Compound	Symmetry	Functional	Volume [A^3/atom]	measured
2H-NbS2	P63/mmc	rev-vdW-DF2	19	-
K2U3O8(IO3)4	P-1	r2SCAN	17	volume 16.28 Å³/atom (293 K, diffraction)